According to lab measurements, Ni3TeMo2O11 (C2/m, 68 atoms per cell, 293 K, diffraction) has a unit cell volume of 821.7 Å³.